Task: estimate the LAK result for KSrP [P4/nmm, no. 129].
Answer: onset energy of strong light absorption (abs. coeff. 10/μm) 2.540 eV, reflectance R at λ = 589 nm 22.26 %, n(589 nm) 2.786, k at 589 nm 0.031, n(193 nm) 0.840 and k at 193 nm 1.300

Task: estimate the HSE result for B$_6$NP$_5$ [Pmm2, no. 25].
Answer: onset energy of strong light absorption (abs. coeff. 10/μm) 4.442 eV, reflectance R at λ = 589 nm 23.28 %, n(589 nm) 2.865, k at 589 nm 0.006, n(193 nm) 4.204 and k at 193 nm 1.352

Task: estimate the HSE result for fergusonite LuNbO4 [C2/c] (+3% biaxial strain in the (001) plane).
Answer: onset energy of strong light absorption (abs. coeff. 10/μm) 5.948 eV, reflectance R at λ = 589 nm 13.27 %, n(589 nm) 2.146, k at 589 nm 0.000, n(193 nm) 3.175 and k at 193 nm 0.745

Task: estimate the HSE result for CuCNTe [P6$_3$mc, no. 186].
Answer: onset energy of strong light absorption (abs. coeff. 10/μm) 3.829 eV, reflectance R at λ = 589 nm 15.66 %, n(589 nm) 2.310, k at 589 nm 0.000, n(193 nm) 1.671 and k at 193 nm 1.185

Task: estimate the r²SCAN result for AgCNSe [Pnnm, no. 58] (constrained to the AgCNS lattice).
Answer: onset energy of strong light absorption (abs. coeff. 10/μm) 3.304 eV, reflectance R at λ = 589 nm 16.10 %, n(589 nm) 2.340, k at 589 nm 0.000, n(193 nm) 1.772 and k at 193 nm 0.853

Task: estimate the evGW@r2SCAN result for InB$_3$N$_2$P$_2$ [Pmm2, no. 25] (+3% isotropic strain within the (010) plane).
Answer: onset energy of strong light absorption (abs. coeff. 10/μm) 1.207 eV, reflectance R at λ = 589 nm 32.89 %, n(589 nm) 3.079, k at 589 nm 1.308, n(193 nm) 2.359 and k at 193 nm 0.659

Q: What does r²SCAN give for SnPbMg$_2$Se$_2$Te$_2$ [P3m1, no. 156] (-2% isotropic strain within the (0001) plane)?
A: The onset energy of strong light absorption (abs. coeff. 10/μm) is 2.352 eV, the reflectance R at λ = 589 nm is 32.31 %, the n(589 nm) is 3.630, the k at 589 nm is 0.119, the n(193 nm) is 1.699 and the k at 193 nm is 1.647.

Q: What does GGA-PBEsol give for orthorhombic perovskite BiInO$_3$ [Pna2$_1$, no. 33] (+2.25% (100) biaxial strain, out-of-plane dimension fixed)?
A: The onset energy of strong light absorption (abs. coeff. 10/μm) is 3.013 eV, the reflectance R at λ = 589 nm is 21.83 %, the n(589 nm) is 2.754, the k at 589 nm is 0.000, the n(193 nm) is 1.925 and the k at 193 nm is 1.581.

When CuInS2 (chalcopyrite, I-42d) is measured, the refractive index is 2.6.
Task: estimate the HSE result for CuAu-ordered CuInS$_2$.
Answer: onset energy of strong light absorption (abs. coeff. 10/μm) 2.889 eV, reflectance R at λ = 589 nm 20.00 %, n(589 nm) 2.605, k at 589 nm 0.166, n(193 nm) 2.422 and k at 193 nm 1.413

In experiments on unstrained SrB2O4 (Pbcn), the refractive index is 1.66 (powder, at 589 nm, greatest principal value, grain immersion).
Task: estimate the GGA-PBEsol result for SrB$_2$O$_4$ [Cccm, no. 66] (constrained to the CaB$_2$O$_4$ lattice).
Answer: onset energy of strong light absorption (abs. coeff. 10/μm) 8.783 eV, reflectance R at λ = 589 nm 8.038 %, n(589 nm) 1.791, k at 589 nm 0.000, n(193 nm) 1.984 and k at 193 nm 0.055

Q: What does r2SCAN+D3(BJ) give for Sb$_2$STe$_2$ [P2/m, no. 10] (ε_[010] = +2%, uniaxial)?
A: The onset energy of strong light absorption (abs. coeff. 10/μm) is 0.945 eV, the reflectance R at λ = 589 nm is 62.73 %, the n(589 nm) is 5.176, the k at 589 nm is 4.173, the n(193 nm) is 0.972 and the k at 193 nm is 1.480.

Task: estimate the PBE0 result for Ga$_6$PAs$_5$ [R3, no. 146].
Answer: onset energy of strong light absorption (abs. coeff. 10/μm) 3.344 eV, reflectance R at λ = 589 nm 28.82 %, n(589 nm) 3.318, k at 589 nm 0.006, n(193 nm) 2.644 and k at 193 nm 2.959

As measured, Xe (solid, Fm-3m) has a refractive index of 1.485 (at 589 nm, 80 K).
Q: What does DD-r2SCANH give for Xe [Fmmm, no. 69] (remark: doubtful: the result may owe much to the strain of another method's geometry)?
A: The onset energy of strong light absorption (abs. coeff. 10/μm) is 10.59 eV, the reflectance R at λ = 589 nm is 2.747 %, the n(589 nm) is 1.397, the n(193 nm) is 1.473 and the k at 193 nm is 0.000.

Task: estimate the GGA-PBEsol result for InTaO$_4$ [C2/m, no. 12].
Answer: onset energy of strong light absorption (abs. coeff. 10/μm) 4.398 eV, reflectance R at λ = 589 nm 13.95 %, n(589 nm) 2.192, k at 589 nm 0.000 and n(193 nm) 2.077

Task: estimate the TPSSh result for TeO$_3$ [P-42$_1$c, no. 114].
Answer: onset energy of strong light absorption (abs. coeff. 10/μm) 2.487 eV, reflectance R at λ = 589 nm 19.14 %, n(589 nm) 2.522, k at 589 nm 0.267, n(193 nm) 1.942 and k at 193 nm 0.597

Q: What does HSE give for Pb3CdSe4 [Amm2]?
A: The onset energy of strong light absorption (abs. coeff. 10/μm) is 1.926 eV, the reflectance R at λ = 589 nm is 45.51 %, the n(589 nm) is 4.980, the n(193 nm) is 1.082 and the k at 193 nm is 1.893.